Computed values

compound	symmetry	observed	theory	remark	E_form [eV atom⁻¹]
trigonal Pt₂ZrO₆	P3̄1m, No. 162	-	DFT (r2SCAN)	-	-1.6
cubic Hf₂Ru₆C	Fm3̄m, No. 225	-	OFR2	doubtful: it includes the strain energy of another functional's geometry	-0.4
triclinic Ag₃TeS	P1̄, No. 2	-	r2SCAN+rVV10	-	0.0
cubic Ga₂Ge₂O₇	Fd3̄m, No. 227	-	DFT-PBEsol	-	-1.6
tetragonal MgZrCoRh	P4mm, No. 99	-	DFT (r2SCAN)	-	-0.4
K2LiLuCl6	Fm-3m	-	r2SCAN+rVV10	-	-2.4
In3Ga3Sb5As	P3m1	-	DFT-PBEsol	-	-0.1
post-perovskite gallium oxide	-	Ga2O3 (C2/m): formation enthalpy -2.258 eV/atom (298 K, Kubaschewski thermochemical tables)	DFT (r2SCAN)	-	-1.8
orthorhombic copper cadmium germanium sulfide	Ama2, No. 40	-	hybrid DFT (HSE06)	doubtful: it includes the strain energy of another functional's geometry	-0.4
rhombohedral La₆IrO₁₂	R3̄, No. 148	-	mBEEF	doubtful: it includes the strain energy of another functional's geometry	-3.2
orthorhombic MgHg₃O₄	Pmmm, No. 47	-	MACE-MPA-0 (machine-learned potential)	doubtful: it relaxed to a cell whose proportions differ from the given one's by over 8%	-0.9
Ra3GeO	P63/mmc	-	r2SCAN+rVV10	-	-1.3
gamma-CuTi-type TiAg	-	formation enthalpy -3.199 kJ/mol (powder, direct synthesis calorimetry)	r2SCAN+D4	-	0.0
tetragonal MgAu₄Al₃	I4/mmm, No. 139	-	DFT (r2SCAN)	-	-0.4
monoclinic K₂NpGeTe₄	P2/m, No. 10	-	r2SCAN+rVV10	-	-0.9
monoclinic SrMg₃Al₂	C2/m, No. 12	-	DFT (r2SCAN)	-	-0.1
orthorhombic Ti₂CN	Pmma, No. 51	-	PET-OMat-S (machine-learned potential)	-	-1.2
rhombohedral Mg₂Cd₃S₄Te	R3m, No. 160	-	DFT-PBEsol	-	-0.8
trigonal Ga₃AlP₂Sb₂	P3m1, No. 156	-	optPBE-vdW	-	-0.2
monoclinic AgRbK₂Cl₄	P2/m, No. 10	-	DFT-PBEsol	-	-1.5
rhombohedral sodium bifluoride	R3̄m, No. 166	formation enthalpy -922 kJ/mol (trigonal, 298 K)	SevenNet-0 (machine-learned potential)	-	-2.2
orthorhombic Au₅Al₂Bi	Immm, No. 71	-	DFT (r2SCAN)	-	-0.2
hexagonal Ta₄PtC₃	P6₃/mmc, No. 194	-	DFT-PBEsol	-	-0.7
Fe2Mo3O8	P63mc	-	revTPSS	-	-1.6
Ta4Nb3	I4/mmm	-	optB88-vdW	-	0.0
monoclinic Cd₄Hg₂S₃Te₃	Cm, No. 8	-	SCAN	doubtful: it includes the strain energy of another functional's geometry	-0.4
ZrTiCSe	P63mc	-	DFT (r2SCAN)	-	-1.3
cubic Laves phase TmPt₂	-	-	DFT-PBE	-	-1.1
Ti3Co	Pnma	-	DFT (r2SCAN)	-	-0.1
trigonal LaPt₂CuSi₂	P3̄m1, No. 164	-	DFT-PBEsol	-	-0.9
Ta3Os	Pm-3n	-	DFT (r2SCAN)	-	-0.4
tetragonal PbFAt	P4/nmm, No. 129	-	rSCAN	doubtful: it includes the strain energy of another functional's geometry	-1.8